Formula	Space group	Theory	Result	lab value
La₆Cu₆O₁₇	P312	DFT (r2SCAN)	shear modulus G 50.7 GPa; Young's modulus E 135 GPa; Poisson ratio (ν) 0.33; mass density 6.10 g/cm³; hydrostatic bulk modulus 129 GPa; universal anisotropy index A^U 0.23	-
Rh7Ir5	Cmmm	DFT (r2SCAN)	shear modulus G 192 GPa; Young's modulus E 480 GPa	-
C₁₂H₃₀N₄O₄	P1̄	r²SCAN+rVV10	shear modulus G 6.8 GPa; Young's modulus E 18.0 GPa; Poisson ratio (ν) 0.33; mass density 1.29 g/cm³; hydrostatic bulk modulus 14.2 GPa; universal anisotropy index A^U 6.3	-
orthorhombic cadmium metastannate	-	DFT (r2SCAN)	shear modulus G 83 GPa; Young's modulus E 216 GPa	-
Y2MgNi4Ge3	P-4m2	DFT (r2SCAN)	shear modulus G 46.5 GPa; Young's modulus E 124 GPa; Poisson ratio (ν) 0.33; mass density 6.73 g/cm³; hydrostatic bulk modulus 120 GPa; universal anisotropy index A^U 0.32	-
GeSi₂As₃	C2/m	r²SCAN+rVV10	shear modulus G 23.6 GPa; Young's modulus E 57.0 GPa; Poisson ratio (ν) 0.21; mass density 4.22 g/cm³; hydrostatic bulk modulus 21.9 GPa; universal anisotropy index A^U 4.8	-
Sc₅AsTe₅	C2/m	r²SCAN+rVV10	shear modulus G 41 GPa; Young's modulus E 100 GPa	-
Mg₁₄NiCrO₁₆	Pmmm	r²SCAN+U	shear modulus G 124 GPa; Young's modulus E 299 GPa; Poisson ratio (ν) 0.20; mass density 3.92 g/cm³; hydrostatic bulk modulus 168 GPa; universal anisotropy index A^U 0.18	-
Cu2Sb-type MnAlGe	P4/nmm	DFT (r2SCAN)	shear modulus G 72 GPa; Young's modulus E 177 GPa	-
YCuTeS	P21/c	DFT (r2SCAN)	shear modulus G 28.7 GPa; Young's modulus E 75.2 GPa; Poisson ratio (ν) 0.31; mass density 5.96 g/cm³; hydrostatic bulk modulus 60.6 GPa; universal anisotropy index A^U 2.5	-
β-calcium orthosilicate	P2₁/c	DFT (r2SCAN)	shear modulus G 56 GPa; Young's modulus E 145 GPa	Ca2SiO4 (phase not stated): Young's modulus = 140 GPa
Mg6NiMnO8	P4/mmm	r²SCAN+U	shear modulus G 118 GPa; Young's modulus E 288 GPa; Poisson ratio (ν) 0.22; mass density 4.22 g/cm³; hydrostatic bulk modulus 169 GPa; universal anisotropy index A^U 0.09	-
CaTiAs₂	R3̄m	DFT (r2SCAN)	shear modulus G 47.9 GPa; Young's modulus E 119 GPa; Poisson ratio (ν) 0.25; mass density 4.66 g/cm³; hydrostatic bulk modulus 78.2 GPa; universal anisotropy index A^U 0.96	-
lithium manganese(III,IV) oxide	C2/m	r²SCAN+U	shear modulus G 66.7 GPa; Young's modulus E 171 GPa; Poisson ratio (ν) 0.28; mass density 4.26 g/cm³; hydrostatic bulk modulus 132 GPa; universal anisotropy index A^U 0.72	LiMn2O4 (cubic spinel, Fd-3m): bulk modulus = 119 GPa (powder, 300 K, high-pressure synchrotron XRD); LiMn2O4 (phase not stated): Young's modulus = 95.73 GPa (polycrystal, highly (111)-oriented wafer); LiMn2O4 (spinel, Fd-3m): density = 4.2 g/cm³
ZrAl₄C₄	P3̄m1	DFT (r2SCAN)	shear modulus G 130 GPa; Young's modulus E 316 GPa	-
Sc5Al4	P63/mcm	DFT (PBEsol)	shear modulus G 50 GPa; Young's modulus E 122 GPa	-
BaAg₂Au₂	I4/mmm	DFT (r2SCAN)	shear modulus G 14.8 GPa; Young's modulus E 41.3 GPa; Poisson ratio (ν) 0.39; mass density 10.2 g/cm³; hydrostatic bulk modulus 61.6 GPa; universal anisotropy index A^U 0.48	-
ordered Sr₀.₅Ca₀.₅Mg	Fm3̄m	DFT (r2SCAN)	shear modulus G 13.4 GPa; Young's modulus E 33.7 GPa; Poisson ratio (ν) 0.26; mass density 2.15 g/cm³; hydrostatic bulk modulus 23.4 GPa; universal anisotropy index A^U 2.8	-
Li₇Sc₈Cu₈BeGa₆Al	R3m	DFT (PBEsol)	shear modulus G 54 GPa; Young's modulus E 133 GPa	-
CaSb	P63/mmc	r²SCAN+rVV10	shear modulus G 23.7 GPa; Young's modulus E 60.0 GPa; Poisson ratio (ν) 0.27; mass density 4.20 g/cm³; hydrostatic bulk modulus 42.6 GPa; universal anisotropy index A^U 0.51	-
Zr4InGaC2	P-6m2	DFT (r2SCAN)	shear modulus G 91.5 GPa; Young's modulus E 223 GPa; Poisson ratio (ν) 0.22; mass density 6.72 g/cm³; hydrostatic bulk modulus 131 GPa; universal anisotropy index A^U 0.06	-
Ca₆Co₆IBr₂	P6̄m2	DFT (r2SCAN)	shear modulus G 25 GPa; Young's modulus E 65 GPa	-
Sm(NH₂SO₃)₃·H₂O	P1̄	r²SCAN+rVV10	shear modulus G 17.6 GPa; Young's modulus E 44.5 GPa; Poisson ratio (ν) 0.27; mass density 2.92 g/cm³; hydrostatic bulk modulus 30.8 GPa; universal anisotropy index A^U 1.1	-
Sb₃Te₂Se₂	C2/m	r²SCAN+rVV10	shear modulus G 10.7 GPa; Young's modulus E 29.1 GPa; Poisson ratio (ν) 0.36; mass density 6.05 g/cm³; hydrostatic bulk modulus 32.4 GPa; universal anisotropy index A^U 1.3	-